Calculated properties

Sc-Zr-Ir compound Sc<sub>3</sub>ZrIr<sub>4</sub> [R-3m, no. 166]
functional: DFT (r2SCAN)
450 nm reflectance: 34 %
550 nm reflectance: 44 %
633 nm reflectance: 57 %
650 nm reflectance: 59 %

Ba4Pb3TiO12 [R-3c]
functional: hybrid DFT (HSE06)
calculated band gap E<sub>g</sub>: 1.75 eV

magnesium yttrium niobium oxide (Mg<sub>2</sub>YNbO<sub>6</sub>) [R3, no. 146], cell parameters taken from Mg<sub>2</sub>ScNbO<sub>6</sub>
functional: r²SCAN+D3(BJ)
orientationally averaged electronic relative permittivity ε<sub>r</sub>,∞: 4.051
polarization-averaged long-wavelength refractive index: 2.013
optical anisotropy Δn (n<sub>e</sub> − n<sub>o</sub>): -0.049

Hf-Cd-In compound HfCd<sub>2</sub>In [P4/mmm, no. 123]
functional: DFT (r2SCAN)
NN Cd–Cd separation: 3.05 angstrom
minimum Hf–In interatomic distance: 3.05 angstrom

C2/m Ni3Sn4(001) on Fm-3m MgO(100)
functional: r²SCAN+rVV10
d<sub>min</sub> (film–substrate): 2.17 angstrom
dipole-induced potential shift at the interface: 2.10 eV

HfGe [Cmcm]
functional: DFT (r2SCAN)
majority-minus-minority spin polarisation of the current: 0.00 %
smallest unscreened plasma frequency for any polarisation direction: 3.39 eV
ħω_p (largest principal component): 4.07 eV
resistivity–MFP product: 21.3 10⁻¹⁶ Ω m²
resistivity times electron mean free path along the axis where the product is smallest: 19.1 10⁻¹⁶ Ω m²
highest ρλ among the transport axes: 27.0 10⁻¹⁶ Ω m²

P63/mmc Ti(10-10) on Pnma InSbS3(001)
functional: r²SCAN+rVV10
remark: this method failed a lab check: work of separation
interfacial work of separation: 3.24 J/m2

Lu<sub>5</sub>Th<sub>3</sub>V<sub>5</sub>WRe<sub>2</sub>B<sub>32</sub> [Pm, no. 6]
functional: DFT (r2SCAN)
magnetization M: 0.00 μ_B/atom

Y-Ti-Pd compound YTiPd<sub>6</sub> [P4/mmm, no. 123]
functional: DFT (r2SCAN)
CIELAB lightness L*: 81
CIELAB red-green coordinate a*: 5
b* (CIELAB color): 4
CIELAB chroma C*: 7

In0.25Ga0.75P/In0.125Al0.875P on In0.25Ga0.75P(001)
functional: HSE06 + spin-orbit coupling
conduction-band edge of In<sub>0.125</sub>Al<sub>0.875</sub>P above that of In<sub>0.25</sub>Ga<sub>0.75</sub>P: -0.496 eV
valence-band edge of In<sub>0.25</sub>Ga<sub>0.75</sub>P above that of In<sub>0.125</sub>Al<sub>0.875</sub>P: 0.465 eV
calculated E<sub>g</sub>(In<sub>0.25</sub>Ga<sub>0.75</sub>P): 2.181 eV
calculated E<sub>g</sub>(In<sub>0.125</sub>Al<sub>0.875</sub>P): 2.149 eV

Hg1201 (Ba<sub>2</sub>CuHgO<sub>4</sub>) [P4/mmm, no. 123]
functional: r²SCAN+U
minimum Cu–O interatomic distance: 1.95 angstrom
minimum Hg–O interatomic distance: 1.97 angstrom
minimum Ba–O interatomic distance: 2.71 angstrom

strontium magnesium hydride (Sr<sub>2</sub>MgH<sub>6</sub>) [P-3m1, no. 164]
functional: hybrid DFT (HSE06)
unit cell dimension a: 5.466 angstrom
unit-cell edge length c: 4.189 angstrom
density: 3.150 g/cm³
average distance from each atom to its closest neighbor: 2.081 angstrom
smallest first-neighbour distance of hydrogen: 1.944 angstrom
d<sub>max</sub> from H to its first coordination shell: 1.944 angstrom
experiment: a = 5.561, c = 4.171 Å (293 K, powder diffraction)

cobaltite (cobalt sulfarsenide)
functional: r²SCAN + spin-orbit coupling
remark: The undoped crystal's own electrons and holes change the coefficient by 10 μV/K or more up to 10¹⁸ per cm³ at 900 K, and the second set's often at heavier doping and lower temperature too. Those values hang on the gap, and on giving electrons and holes the same relaxation time. r2SCAN usually makes a gap too narrow. HSE06 gives these bands a gap of 1.73 eV
intrinsic thermopower at 600 K: 420 μV/K
intrinsic thermopower at 900 K: 131 μV/K

Zr3Pd2Al4 [C2/m]
functional: DFT (r2SCAN)
450 nm reflectance: 45 %
550 nm reflectance: 50 %
633 nm reflectance: 53 %
650 nm reflectance: 53 %

yttrium dialuminide (YAl<sub>2</sub>) [P6<sub>3</sub>/mmc, no. 194]
functional: DFT (r2SCAN)
interband ε<sub>2</sub> at 3 eV: 19
interband ε<sub>2</sub> at 5 eV: 7.9

Ca2Zn4GeSi3 [P-4m2]
functional: DFT (r2SCAN)
mean Bader charge on calcium atoms: 1.41 e
mean Bader charge on zinc atoms: -0.01 e
mean Bader charge on germanium atoms: -0.49 e
mean Bader charge on silicon atoms: -0.77 e

Na2S4O6·2H2O [C2]
functional: DFT (r2SCAN)
refractive index n for polarisation along θ = 34° from z, φ = 0° from x: 1.542
refractive index n<sub>b</sub> (E ∥ b): 1.553
refractive index n for polarisation along θ = 56° from z, φ = 180° from x: 1.679

sodium neptunium oxide (Na<sub>4</sub>NpO<sub>5</sub>) [I4/m, no. 87]
functional: DFT (r2SCAN)
maximum spin magnetic moment on a single atom: 0.977 μB

InSiS<sub>3</sub> [C2/m, no. 12]
functional: r²SCAN+rVV10
energy above the convex hull: 61 meV per atom
cohesive energy: 4.01 eV atom⁻¹
density: 3.63 g/cm³

Cu-Ga compound Cu<sub>8</sub>Ga [I4/mmm, no. 139]
functional: DFT (r2SCAN)
ρ × λ (worst axis): 8.29 ×10⁻¹⁶ Ω m²

Mg-Ag compound MgAg<sub>2</sub> [Cmcm, no. 63]
functional: DFT (r2SCAN)
450 nm reflectance: 79 %
550 nm reflectance: 89 %
633 nm reflectance: 91 %
650 nm reflectance: 91 %

rutile SnO2 [P42/mnm], Si on Sn's site
functional: r²SCAN with HSE06 band edges
ZPL (e⁻ capture at q = +1): 2.11 eV
relaxation energy for electron capture in charge state +1: 1.00 eV
avg. phonon energy (e⁻ capture at q = +1): 60 meV
HR factor S, lower limit (e⁻ capture, charge state +1): 16.6
classical CC-diagram barrier to nonradiative electron trapping by a defect of charge +1: 0.31 eV
luminescence band maximum for radiative capture of an electron by the defect with charge +1: 1.12 eV

GeNbO<sub>4</sub> [C2/m, no. 12]
functional: r²SCAN+rVV10
density: 6.07 g/cm³
ΔE vs. competing phases: 50 meV per atom
cohesive energy: 6.08 eV atom⁻¹

PrGdZn<sub>2</sub>As<sub>2</sub>O<sub>2</sub> [P4mm, no. 99]
functional: r²SCAN shifted to the HSE06 gap
remark: 4f levels left out
calculated absorption onset energy minus bandgap: 0.96 eV
absorption threshold for vertical transitions at α = 10 μm⁻¹: 3.04 eV
optical absorption coefficient for vertical transitions at a wavelength of 589 nm: 0.27 per μm
photovoltaic efficiency limit of a 0.5 μm film from direct optical transitions: 10.3 %

Sc-Ir-Cu compound Sc<sub>4</sub>Ir<sub>2</sub>Cu [R-3m, no. 166], (0001) face, terminated by Sc over Ir
functional: DFT (r2SCAN)
work function Φ: 2.82 eV

promethium gold oxide (Pm<sub>3</sub>AuO<sub>6</sub>) [P-1, no. 2]
functional: DFT (r2SCAN)
⟨V<sub>Bader</sub>⟩(Pm): 15.9 Å^3
⟨V<sub>Bader</sub>⟩(Au): 18.3 Å^3
⟨V<sub>Bader</sub>⟩(O): 13.6 Å^3

calcium lanthanum gold germanide (CaLaAuGe) [F-43m, no. 216], neutral B in an interstitial position, periodic cell with 32 atoms
functional: DFT-PBEsol
N(E) within ~0.4 eV of E<sub>F</sub>: 0.411 states/eV per atom

antiperovskite Er<sub>3</sub>AlC
functional: r²SCAN + spin-orbit coupling
remark: The undoped crystal's own electrons and holes change the coefficient by 10 μV/K or more up to 10²⁰ per cm³ at 300 K, up to 10²¹ at 600 K and up to 10²¹ at 900 K, and the second set's often at heavier doping and lower temperature too. Those values, of which some even have their sign reversed, hang on the overlap, and on giving electrons and holes the same relaxation time. r2SCAN can close a real gap. In the DFT code and without spin-orbit coupling, HSE06 gives these bands no gap
thermopower of the undoped material at 300 K assuming DOS-proportional scattering: 3 μV/K
thermopower of the undoped material at 600 K assuming DOS-proportional scattering: -16 μV/K
thermopower of the undoped material at 900 K assuming DOS-proportional scattering: -34 μV/K

Ba<sub>2</sub>NF [R-3m, no. 166]
functional: DFT (r2SCAN)
lowest zone-centre optic mode frequency (negative when imaginary): 53.94 cm-1

Cs<sub>2</sub>PdTeS [Imm2, no. 44]
functional: r²SCAN+rVV10
effective electron mass in the a direction: 0.71 m_e
electron effective mass along the c axis: 1.0 m_e
b-axis electron effective mass: 4.5 m_e

Tb(OH)2Cl [P21/m]
functional: DFT (r2SCAN)
Froehlich coupling parameter of the electron polaron: 3.64
conduction-band polaron binding energy: 175 meV
polaron mass for electrons: 2.4 m_e
valence-band Fröhlich constant: 4.81
binding energy of the hole polaron: 236 meV
average ħω_LO: 45 meV

L12 Pd<sub>3</sub>Sn
functional: SCAN
E<sub>f</sub>: -0.48 eV atom⁻¹